Values from experiment

[experimental] Sr3As4 (Fdd2, Z = 8, diffraction): unit cell volume = 1585 Å³
[experimental] Th3Pd5 (Th3Pd5 type, P-62m, Z = 1): unit cell volume = 172.6 Å³
[experimental] H4C2BrN3 (P21/c, Z = 4, 291 K, diffraction): unit cell volume = 488.6 Å³
[experimental] Sr (hcp, P63/mmc, 2 atoms per cell, 688 K, phase possibly stabilised by impurities, X-ray diffraction): unit cell volume = 114.5 Å³